Measured properties

composition, source, unit cell volume [Å³]
"KLaP2S6 (P21/c, 40 atoms per cell, 169 K, diffraction)", measured, 964.2
"U20Si16C3 (hP39, P6/mmm, Z = 1)", measured, 748.4
"Nb3Cl7 (Cmce, 80 atoms per cell, diffraction)", measured, 1822
"Rb2KFeF6 (Fm-3m, Z = 4, single crystal, 293 K, single-crystal X-ray diffraction)", measured, 697.6
"Al7CoCu2 (tetragonal, P4/mnc, 40 atoms per cell)", measured, 586.5
"GdFeO3 (orthorhombic perovskite, Pnma, 20 atoms per cell, 293 K, Pbnm setting, powder XRD)", measured, 229.4
"Er2CdS4 (Fd-3m, Z = 8, X-ray powder diffraction)", measured, 1374
"PbAu2 (MgCu2 type, Fd-3m, 24 atoms per cell)", measured, 492.5
"BaCu2As2 (ThCr2Si2 type, I4/mmm, 10 atoms per cell, single crystal, 300 K, single-crystal X-ray diffraction)", measured, 199
"RbLiSO4 (P21/c, 28 atoms per cell, diffraction)", measured, 420.4
"CrSi (B20, P213, Z = 4)", measured, 98.74
"BaCl2 (cubic high-temperature, Fm-3m, 12 atoms per cell, above 920 C)", measured, 439
"TmAl3B4O12 (R32, hexagonal axes, 60 atoms per cell, 293 K, diffraction)", measured, 537.7
"SnSb4Te7 (hexagonal, tetradymite-like layered, P-3m1, 12 atoms per cell, XRD)", measured, 383.3
"TbFeO3 (Pnma, Z = 4, powder XRD)", measured, 228
"Ni3Sb4O6F6 (cubic, I-43m, Z = 2)", measured, 527.1
"C11H6O4 (P-1, Z = 2, 293 K, diffraction)", measured, 432.7
"CeIr4B4 (NdCo4B4 type, P42/n, 18 atoms per cell, X-ray diffraction)", measured, 231.8
"YMoB4 (Pbam, Z = 4, single crystal, single-crystal X-ray diffraction)", measured, 253.6
"KPrS2 (α-NaFeO2 type, R-3m, hexagonal axes, 12 atoms per cell, X-ray diffraction)", measured, 329.9
"PdBiSe (padmaite, P213, 12 atoms per cell)", measured, 268.1
"CaSn3 (cubic, Pm-3m, Z = 1)", measured, 106
"CrAgS2 (R3m, hexagonal axes, Z = 3, 4 K, diffraction)", measured, 215.1
"SiC (6H, P63mc, 12 atoms per cell)", measured, 124.3
"Mn5PbS6O24 (P-3, Z = 3, diffraction)", measured, 1382
"USnCo (Fe2P type, P-62m, Z = 3, X-ray diffraction)", measured, 176.9
"AlH3 (Fd-3m, Z = 16, powder neutron and synchrotron X-ray diffraction)", measured, 729.9
"RbErO2 (R-3m, hexagonal axes, 12 atoms per cell, diffraction)", measured, 200
"MnCN10H6 (P21/c, Z = 4, 260 K, diffraction)", measured, 808.5
"PrNi2 (C15, Fd-3m, 24 atoms per cell)", measured, 386.9
"Lu3Ga5O12 (garnet, Ia-3d, 160 atoms per cell, X-ray diffraction)", measured, 1810
"FeH12C2N2Cl4 (Pccn, Z = 4, 253 K, diffraction)", measured, 989.6